First-principles data

According to Boltzmann equation in r2SCAN, Sc4GeTe4 (space group C2/m) has a wave-like tunneling fraction of the lattice thermal conductivity at 300 K from the Boltzmann transport equation with r2SCAN of 2.52 % and a mean relative phonon linewidth at 300 K (BTE, r2SCAN) of 1.18 %.

According to Boltzmann equation in r2SCAN, Y2WO6 (space group P2/c) has a wave-like tunneling fraction of the lattice thermal conductivity at 300 K from the Boltzmann transport equation with r2SCAN of 11.27 %, a ratio of maximum to minimum directional lattice thermal conductivity at 300 K from the Boltzmann transport equation with the r2SCAN functional of 1.39, a r2SCAN BTE phonon thermal conductivity κ$_{ph}$ in the direction of poorest heat conduction at 300 K of 4.10 W m⁻¹ K⁻¹, a mean fractional phonon linewidth ⟨Γ/ω⟩ at T = 300 K from r²SCAN of 1.9 % and an average lattice thermal conductivity at 300 K from the Boltzmann transport equation with r2SCAN of 4.73 W m⁻¹ K⁻¹.

According to Boltzmann equation in r2SCAN, chalcopyrite copper gallium telluride has a wave-like tunneling fraction of the lattice thermal conductivity at 300 K from the Boltzmann transport equation with r2SCAN of 1.30 %, a ratio of maximum to minimum directional lattice thermal conductivity at 300 K from the Boltzmann transport equation with the r2SCAN functional of 1.00, a κ$_{lat}$ along the lowest-conductivity axis (T = 300 K, r²SCAN) of 11.82 W m⁻¹ K⁻¹, a mean relative phonon linewidth at 300 K (BTE, r2SCAN) of 1.00 % and an average lattice thermal conductivity at 300 K from the Boltzmann transport equation with r2SCAN of 11.83 W m⁻¹ K⁻¹. When it is measured, the thermal conductivity is 6.7 W/(m K) (300 K, less the electrons' part, lattice part).

At the Boltzmann equation in r2SCAN level, FeSi-type ruthenium monosilicide shows a wave-like tunneling fraction of the lattice thermal conductivity at 300 K from the Boltzmann transport equation with r2SCAN of 1.05 %, a ratio of maximum to minimum directional lattice thermal conductivity at 300 K from the Boltzmann transport equation with the r2SCAN functional of 1.00, a r2SCAN BTE phonon thermal conductivity κ$_{ph}$ in the direction of poorest heat conduction at 300 K of 16.03 W m⁻¹ K⁻¹, a mean relative phonon linewidth at 300 K (BTE, r2SCAN) of 0.65 %, an average lattice thermal conductivity at 300 K from the Boltzmann transport equation with r2SCAN of 16.03 W m⁻¹ K⁻¹ and a direction-averaged κ$_{L}$ (r2SCAN, 300 K, 50 nm grains) of 7.4 W m⁻¹ K⁻¹.